Simulation summary

Q: What does DFT (r2SCAN) give for Ba3Cu4As4 in C2/m (remark: metallic, and in good metals electrons carry most of the heat)?
A: The bulk/shear modulus ratio is 1.33, the longitudinal sound velocity is 3.79 km/s, the shear wave velocity is 2.32 km/s, the mean sound velocity vm is 2.56 km/s, the Debye temp. is 265 K and the glass limit of κ_lat is 0.57 W/(m K).

Task: estimate the DFT (r2SCAN) result for 18H-SiC (calculated at 300 K).
Answer: phonon frequency below which 50% of the heat is carried 162 1/cm and phonon frequency below which 90% of the heat is carried 346 1/cm

Q: What does r2SCAN+U give for RbCrF6 in R-3, rhombohedral (remark: the magnetic order is undecided)?
A: The maximum local magnetic moment is 0.87 Bohr magnetons, the magnetisation μ0M is 0.10 T and the lowest energy among non-FM spin configurations, referenced to FM is 0.0 meV per magnetic atom.

Q: What does strained cells' levels (r2SCAN, without spin-orbit coupling) give for scheelite-type PbWO4 in I41/a (temperature: 900, bands: hse06, carriers: electrons, doping: 19)?
A: The electron DP constant is 0.6 eV.

Q: What does DFT (r2SCAN) give for SrAg2P4 in I4/mmm?
A: The volumetric mass density is 4.626 g/cm3, the mean nearest-neighbor separation is 2.460 Å, the a-axis lattice constant is 7.265 Å, the c lattice constant is 5.811 Å and the mean bond length between the Ag site and its 4 nearest neighbours is 2.525 Å.

Task: estimate the DFT (r2SCAN) result for Sc2Ag3Sn3 in Pmmm.
Answer: C44 29.5 GPa, C55 46.5 GPa and C66 38.1 GPa

Task: estimate the r2SCAN+U+rVV10 result for Cs3MnBr5 in I4/mcm, tetragonal.
Answer: magnetisation μ0M 0.17 T

Task: estimate the r2SCAN with HSE06 band edges result for a magnesium substitutional on dysprosium (Mg_Dy) in Ba2DySbO6 in Fm-3m, cubic.
Answer: E_ZPL (electron capture, initial charge 0) 4.79 eV, relaxation energy for electron capture in charge state 0 1.03 eV, mean energy of the phonons coupled to electron capture by a center of charge 0 50 meV, Huang–Rhys factor (lower bound) for electron capture in the 0 charge state 20.7, classical ΔEb for nonradiative electron capture at charge 0 3.42 eV and PL peak position for radiative electron capture by the 0 charge state 3.76 eV

Task: estimate the DFT (r2SCAN) result for Y2CoPdAl4 in Amm2, orthorhombic.
Answer: ΔHf -0.7 eV atom⁻¹

Q: What does DFT (r2SCAN) give for Ba4Pt3Ge in Pmm2?
A: The Vzz at the Ge nucleus is 1.96 ×10²¹ V/m², the Ge NQCC (absolute value) is 9.27 MHz and the frequency of the uppermost Ge NQR line is 1.51 MHz.

Q: What does DFT (r2SCAN) give for PbCH5SBr3 in Pm?
A: The energy above the hull (EAH) is 4 meV/atom, the cohesive energy per atom is 3.10 eV atom⁻¹, the volumetric mass density is 3.78 g/cm3 and the formation energy per atom including spin-orbit coupling is -0.432 eV atom⁻¹.

Q: What does DFT (r2SCAN) give for Li2Ag3PuO6 in C2/m, monoclinic?
A: The C46 is 1.0 GPa.

Q: What does SCAN give for Li2CdGeO4 in Pc, monoclinic?
A: The calculated bandgap is 3.0 eV.

Task: estimate the AM05 result for a cesium substitutional on barium (Cs_Ba) in Ba3Cr2S6 in R-3c, rhombohedral (1-in-12 replacement) (remark: not the ground state).
Answer: total spin magnetic moment of the cell 23 Bohr magnetons and maximum local spin moment 2.919 Bohr magnetons

Q: What does hybrid DFT (HSE06) give for MgScCu4 in F-43m, cubic (under uniaxial strain of +2% in the [111] direction)?
A: The softest optical mode frequency at q = 0 (negative if unstable) is 104.0 1/cm.

Task: estimate the r2SCAN+U result for CoAlF6 in P-1.
Answer: modulus of rigidity 49.4 GPa, Young's modulus of elasticity 107 GPa, lateral contraction ratio ν 0.08, volumetric mass density 3.71 g/cm3, bulk modulus (K) 35.5 GPa and elastic anisotropy index Aᵁ 2.8

Q: What does DFT (PBEsol) give for a (101) slab of Cu2ZnI4 in I-42m, tetragonal (5.3 Å slab)?
A: The calculated bandgap is 2.5 eV.
Measurements on Cu2ZnI4 (I-42m) find a band gap of 3.1 eV (film, optical absorption).

Task: estimate the r2SCAN+rVV10 result for ZnTlSb in Pnma.
Answer: ΔHf -0.1 eV atom⁻¹

Task: estimate the SevenNet-0 (machine-learned potential) result for the (11-20) surface of Nb2BAs in P63/mmc (8.4 Å film).
Answer: surface energy 2.1 J/m²

Q: What does DFT (r2SCAN) give for Ta2VRh in P4/mmm?
A: The Vzz at the Ta nucleus is 0.98 ×10²¹ V/m², the η of the EFG at Ta is 0.00, the Ta NQCC (absolute value) is 75.4 MHz, the frequency of the uppermost Ta NQR line is 16.1 MHz, the Vzz at the V nucleus is 4.14 ×10²¹ V/m² and the η of the EFG at V is 0.00.

Q: What does r2SCAN+U give for Mg4MnO5 in C2/m?
A: The C44 is 127 GPa, the C55 is 117 GPa, the C66 is 100 GPa, the C15 is 6.7 GPa, the C25 is 15.4 GPa and the C35 is -24.9 GPa.

Task: estimate the DFT (r2SCAN) result for Y2RhIr3P4 in P-4m2, tetragonal.
Answer: 4d orbital population per Y atom (occupied states) 2.2, occupied Y 4d band center relative to the Fermi level -3.21 eV, 4d orbital population per Rh atom (occupied states) 8.2, occupied Rh 4d band center relative to the Fermi level -3.37 eV, 5d orbital population per Ir atom (occupied states) 7.8 and occupied Ir 5d band center relative to the Fermi level -4.00 eV

Task: estimate the r2SCAN+rVV10 result for Ra2VS4 in P2_1/m, monoclinic.
Answer: V-projected spin moment magnitude from a calculation with spin-orbit coupling 0.85 Bohr magnetons

Task: estimate the DFT (r2SCAN) result for Rh4CuGe2 in R-3m, rhombohedral.
Answer: 4p orbital population per Ge atom (occupied states) 2.7 and occupied Ge 4p band center relative to the Fermi level -4.26 eV